{"compound": "orthorhombic yttrium oxynitrate", "space_group": "Pcca, No. 54", "method": "r2SCAN+rVV10", "average volume per atom [Å^3/atom]": 11.4}
{"compound": "hexagonal Ag₂CuIn₄Ni", "space_group": "P6̄m2, No. 187", "system": "1:1 superlattice", "method": "DFT-PBEsol", "average volume per atom [Å^3/atom]": 18.2}
{"compound": "monoclinic Se₅Ta₂", "space_group": "C2/m, No. 12", "method": "DFT-r2SCAN", "average volume per atom [Å^3/atom]": 34.4}
{"compound": "monoclinic In₄PdSb", "space_group": "C2/m, No. 12", "method": "DFT-PBEsol", "average volume per atom [Å^3/atom]": 23.8}
{"compound": "Cs2PbCl6", "space_group": "Fm-3m", "method": "r2SCAN+rVV10", "average volume per atom [Å^3/atom]": 30.9, "expt.": "volume = 31.39 Å³/atom (diffraction)"}
{"compound": "monoclinic MgZn₂", "space_group": "C2/c, No. 15", "method": "DFT-r2SCAN", "average volume per atom [Å^3/atom]": 16.3, "expt.": "MgZn2 (P63/mmc): volume = 16.23 Å³/atom (diffraction)"}
{"compound": "V6RhGa", "space_group": "Pm-3", "method": "DFT-HSE06", "average volume per atom [Å^3/atom]": 13.2}
{"compound": "tetragonal LaRhSn₃", "space_group": "I4mm, No. 107", "method": "DFT-HSE06", "average volume per atom [Å^3/atom]": 24.8}
{"compound": "Nb2Co3", "space_group": "I4/mmm", "method": "PET-OMat-S (machine-learned potential)", "average volume per atom [Å^3/atom]": 13.8}
{"compound": "orthorhombic Ge₃La₄N₂SnY₄", "space_group": "Amm2, No. 38", "method": "DFT-PBEsol", "average volume per atom [Å^3/atom]": 24.7}
{"compound": "LuIn3GaN5", "space_group": "R3m", "method": "PET-OMat-S (machine-learned potential)", "average volume per atom [Å^3/atom]": 15.4}
{"compound": "rhombohedral Au₄P₂Sr", "space_group": "R3̄m, No. 166", "method": "DFT-HSE06", "average volume per atom [Å^3/atom]": 19.9}
{"compound": "hexagonal calcium oxide", "space_group": "P6₃/mmc, No. 194", "method": "MS0", "average volume per atom [Å^3/atom]": 14.1, "expt.": "CaO (Fm-3m): volume = 13.91 Å³/atom (diffraction)"}
{"compound": "rhombohedral Ga₂O₃Ti₅", "space_group": "R3m, No. 160", "method": "DFT-r2SCAN", "average volume per atom [Å^3/atom]": 13.2}
{"compound": "tetragonal CaF₄RbTl", "space_group": "I4mm, No. 107", "method": "DFT-r2SCAN", "average volume per atom [Å^3/atom]": 19.4}
{"compound": "monoclinic bismuth sulfide", "space_group": "C2/m, No. 12", "method": "DFT (LDA)", "average volume per atom [Å^3/atom]": 24.4, "expt.": "Bi2S3 (Pnma): volume = 25.36 Å³/atom (diffraction)"}
{"compound": "Cr3C2", "space_group": "Cmcm", "method": "DFT-PBEsol", "average volume per atom [Å^3/atom]": 8.7, "expt.": "Cr3C2 (Pnma): volume = 9.02 Å³/atom (diffraction)"}
{"compound": "trigonal H₂Mg₅O₆", "space_group": "P3̄m1, No. 164", "method": "r2SCAN+rVV10", "average volume per atom [Å^3/atom]": 8.7}
{"compound": "orthorhombic molybdenum trisulfide", "space_group": "Imma, No. 74", "method": "DFT-r2SCAN", "average volume per atom [Å^3/atom]": 19.3}
{"compound": "monoclinic Be₂CuF₈Sr", "space_group": "C2/m, No. 12", "method": "DFT-r2SCAN", "average volume per atom [Å^3/atom]": 12.5}
{"compound": "P", "space_group": "P42/mnm", "method": "MACE-MPA-0+D3(BJ) (machine-learned potential)", "remark": "doubtful: it relaxed to a cell whose proportions differ from the given one's by over 8%", "average volume per atom [Å^3/atom]": 16.2, "expt.": "P (Cmce): volume = 19.03 Å³/atom (293 K, diffraction)"}
{"compound": "triclinic Mn₈O₄₀Si₁₅W", "space_group": "P1̄, No. 2", "method": "r2SCAN+U", "average volume per atom [Å^3/atom]": 9.9}
{"compound": "rhombohedral HgPb₂S₄Zn", "space_group": "R3m, No. 160", "method": "DFT-HSE06", "average volume per atom [Å^3/atom]": 28.5}
{"compound": "orthorhombic hexachloroethane", "method": "r2SCAN+rVV10", "average volume per atom [Å^3/atom]": 21.7, "expt.": "volume = 22.25 Å³/atom (100 K, diffraction)"}
{"compound": "orthorhombic arsenic pentoxide", "space_group": "P2₁2₁2₁, No. 19", "method": "DFT-r2SCAN", "average volume per atom [Å^3/atom]": 12.3, "expt.": "volume = 12.07 Å³/atom (diffraction)"}
{"compound": "tetragonal Co₂InMnN", "space_group": "P4/mmm, No. 123", "method": "DFT-r2SCAN", "average volume per atom [Å^3/atom]": 11.8}
{"compound": "monoclinic C₅Ca₄Ni₂Ru", "space_group": "C2/m, No. 12", "method": "DFT-r2SCAN", "average volume per atom [Å^3/atom]": 16.1}
{"compound": "monoclinic Li₃PaTe₆V₂", "space_group": "C2/m, No. 12", "method": "r2SCAN+rVV10", "average volume per atom [Å^3/atom]": 25.1}
{"compound": "trigonal strontium metaniobate", "space_group": "P3̄1m, No. 162", "method": "DFT-r2SCAN", "average volume per atom [Å^3/atom]": 14.4, "expt.": "SrNb2O6 (P21/c): volume = 13.18 Å³/atom (diffraction)"}
{"compound": "tetragonal lead titanate", "space_group": "P4mm, No. 99", "system": "+1% (100) biaxial strain", "method": "DFT-PBEsol", "average volume per atom [Å^3/atom]": 12.9, "expt.": "unstrained PbTiO3 (P4mm): volume = 12.67 Å³/atom (158 K, diffraction)"}
{"compound": "tetragonal Ag₂CdGeS₄", "space_group": "I4̄2m, No. 121", "method": "PET-MAD-S 1.6+D3(BJ) (machine-learned potential)", "average volume per atom [Å^3/atom]": 22.6}
{"compound": "BaCdOSe", "space_group": "P63mc", "method": "DFT-r2SCAN", "average volume per atom [Å^3/atom]": 25.5}